Calculations on NaBiCu2F8 [I422] with r2SCAN meta-GGA yield a S_vib at 50 K of 31 J/(mol K), a S_vib at 100 K of 100 J/(mol K), a S_vib at 200 K of 228 J/(mol K), a S_vib at 298 K of 326 J/(mol K), a S_vib at 600 K of 521 J/(mol K) and a S_vib at 1000 K of 671 J/(mol K). Calculations on Ag2In8Ga [C2/m] with r2SCAN meta-GGA yield an energy of cohesion of 2.51 eV atom⁻¹, a DOS at EF of 0.36 per eV per atom, a Sommerfeld parameter γ from the bare DOS at EF of 9.3 mJ/(mol K²) and a density ρ of 7.42 g/cc. Calculations on CaPt5P2 [Immm] with r2SCAN meta-GGA yield an energy above hull (E_hull) of 94 meV per atom, an energy of cohesion of 5.36 eV atom⁻¹, a DOS at EF of 0.55 per eV per atom, a Sommerfeld parameter γ from the bare DOS at EF of 10.40 mJ/(mol K²), a density ρ of 13.49 g/cc and a SOC-corrected formation energy of -0.673 eV atom⁻¹. With PBEsol+DMFT, we obtain for B11 TiAu [P4/nmm] a linear specific heat coefficient γ of 2.940 mJ/(mol K²). Calculations on palladium ditelluride (PdTe2) [Cmce] with r2SCAN+rVV10 yield an energy above hull (E_hull) of 37 meV per atom, an energy of cohesion of 3.46 eV atom⁻¹, a DOS at EF of 0.45 per eV per atom, a Sommerfeld parameter γ from the bare DOS at EF of 3.21 mJ/(mol K²), a density ρ of 7.78 g/cc and a SOC-corrected formation energy of -0.308 eV atom⁻¹. In experiments on PdTe2 (Cd(OH)2 (C6) type, P-3m1), the density is 8.3 g/cm³ (single crystal, X-ray density). In experiments on PdTe2 (P-3m1), the formation enthalpy is -0.2617 eV/atom (298.15 K, solution calorimetry). In experiments on PdTe2 (P-3m1), the Sommerfeld coefficient is 6 mJ/(mol K²) (from 0.4 to 3 K, from the normal state's heat capacity, on a single crystal). Calculations on SrCu9Al4 [I4/mcm] with r2SCAN meta-GGA yield an energy above hull (E_hull) of 0.0 meV per atom, an energy of cohesion of 3.91 eV atom⁻¹, a DOS at EF of 0.41 per eV per atom, a Sommerfeld parameter γ from the bare DOS at EF of 13.7 mJ/(mol K²) and a density ρ of 6.32 g/cc. Calculations on NiGa5 [I4/mcm] (element: Ga) with r2SCAN, harmonic, at constant volume yield a harmonic vibrational heat capacity at 298 K calculated with r2SCAN of 143.4 J/(mol K). With r2SCAN, harmonic, we obtain for Sc3Ge7 [Cmmm] an upper-to-lower edge frequency ratio of the lowest phonon band gap (r2SCAN, 1 if no gap) of 1, a zero-point vibrational energy (ZPVE) from the r2SCAN meta-GGA of 29.0 meV per atom and a vibrational entropy S_vib at 298 K (r2SCAN) of 346 J/(mol K). Calculations on La3Fe2Ge2N3 [I4/mmm] with r2SCAN meta-GGA yield an energy above hull (E_hull) of 0.0 meV per atom, an energy of cohesion of 5.29 eV atom⁻¹, a DOS at EF of 0.28 per eV per atom, a Sommerfeld parameter γ from the bare DOS at EF of 6.5 mJ/(mol K²) and a density ρ of 7.05 g/cc. With r2SCAN meta-GGA, we obtain for Ba2Au4ZnSi3 [P-4m2] an energy above hull (E_hull) of 42 meV per atom, an energy of cohesion of 3.83 eV atom⁻¹, a DOS at EF of 0.37 per eV per atom, a Sommerfeld parameter γ from the bare DOS at EF of 8.8 mJ/(mol K²), a density ρ of 9.36 g/cc and a SOC-corrected formation energy of -0.528 eV atom⁻¹. With r2SCAN meta-GGA, we obtain for Sc2FeZn [P4/mmm] an energy above hull (E_hull) of 97 meV per atom, an energy of cohesion of 3.72 eV atom⁻¹, a DOS at EF of 0.92 per eV per atom, a Sommerfeld parameter γ from the bare DOS at EF of 8.68 mJ/(mol K²) and a density ρ of 4.95 g/cc. With r2SCAN meta-GGA, we obtain for BaCeAu2Sn2 [P-3m1] an energy of cohesion of 4.08 eV atom⁻¹, a DOS at EF of 0.47 per eV per atom, a Sommerfeld parameter γ from the bare DOS at EF of 6.60 mJ/(mol K²), a density ρ of 8.90 g/cc and a SOC-corrected formation energy of -0.858 eV atom⁻¹. With r2SCAN meta-GGA, we obtain for Y5TiN6 [C2/m] an energy above hull (E_hull) of 83 meV per atom, an energy of cohesion of 6.37 eV atom⁻¹, a DOS at EF of 0.15 per eV per atom, a Sommerfeld parameter γ from the bare DOS at EF of 4.3 mJ/(mol K²) and a density ρ of 5.85 g/cc. With r2SCAN+rVV10, we obtain for gold(I) fluoride (AuF) [Pnma] a heat capacity Cv at 50 K of 14.6 J/(mol K), a heat capacity Cv at 100 K of 27.6 J/(mol K), a heat capacity Cv at 200 K of 40.4 J/(mol K), a heat capacity Cv at 298 K of 45.0 J/(mol K), a heat capacity Cv at 600 K of 48.6 J/(mol K) and a heat capacity Cv at 1000 K of 49.4 J/(mol K). Calculations on SrCaCuGeSi2 [Fmmm] with r2SCAN meta-GGA yield an energy above hull (E_hull) of 17 meV per atom, an energy of cohesion of 4.06 eV atom⁻¹, a DOS at EF of 0.14 per eV per atom, a Sommerfeld parameter γ from the bare DOS at EF of 1.98 mJ/(mol K²) and a density ρ of 4.06 g/cc. Calculations on MgZrRu4 [F-43m] (+1% biaxial strain in the (001) plane) with PBEsol+DMFT yield a linear specific heat coefficient γ of 21.024 mJ/(mol K²). Calculations on TlCdBr3 [Pnma] with r2SCAN+rVV10 yield a heat capacity Cv at 50 K of 78.0 J/(mol K), a heat capacity Cv at 100 K of 108.0 J/(mol K), a heat capacity Cv at 200 K of 120.0 J/(mol K), a heat capacity Cv at 298 K of 122.5 J/(mol K), a heat capacity Cv at 600 K of 124.0 J/(mol K) and a heat capacity Cv at 1000 K of 124.5 J/(mol K). With r2SCAN, harmonic, we obtain for Zr3Ge [P4_2/n] an upper-to-lower edge frequency ratio of the lowest phonon band gap (r2SCAN, 1 if no gap) of 1, a zero-point vibrational energy (ZPVE) from the r2SCAN meta-GGA of 28.6 meV per atom and a vibrational entropy S_vib at 298 K (r2SCAN) of 138.0 J/(mol K). Calculations on Sc2AuZn [P4/mmm] with r2SCAN meta-GGA yield an energy above hull (E_hull) of 6 meV per atom, an energy of cohesion of 3.88 eV atom⁻¹, a DOS at EF of 0.54 per eV per atom, a Sommerfeld parameter γ from the bare DOS at EF of 5.08 mJ/(mol K²), a density ρ of 7.76 g/cc and a SOC-corrected formation energy of -0.664 eV atom⁻¹. Calculations on Y6GaS5 [C2/m] with r2SCAN meta-GGA yield an energy above hull (E_hull) of 3 meV per atom, an energy of cohesion of 5.57 eV atom⁻¹, a DOS at EF of 0.33 per eV per atom, a Sommerfeld parameter γ from the bare DOS at EF of 9.2 mJ/(mol K²) and a density ρ of 4.80 g/cc. Calculations on Y2Ti2Rh3 [R-3m] (on the lattice of Y2Hf2Rh3) with PBEsol+DMFT yield a linear specific heat coefficient γ of 12.796 mJ/(mol K²). With PET-MAD, harmonic, on a structure that the potential relaxed and DFT didn't, we obtain for IrV2O7 [C2/c] a first phononic band gap edge ratio from a machine-learned interatomic potential (upper/lower, 1 when there is no gap) of 1.11, a zero-point energy from a machine-learned potential of 74.4 meV per atom and a harmonic lattice entropy at 298 K from ML force field phonons of 162 J/(mol K). Calculations on melt-quenched amorphous In0.78Al0.13Si0.09Ox with r2SCAN+rVV10 (remark: a learned potential made the glass) yield a vibrational entropy at 300 K of 2.48 k_B per atom and a zero-point energy of 68.3 meV per atom. With r2SCAN meta-GGA, we obtain for Mg5Zn [Pmma] an energy above hull (E_hull) of 26 meV per atom, an energy of cohesion of 1.69 eV atom⁻¹, a DOS at EF of 0.35 per eV per atom, a Sommerfeld parameter γ from the bare DOS at EF of 4.98 mJ/(mol K²) and a density ρ of 2.47 g/cc.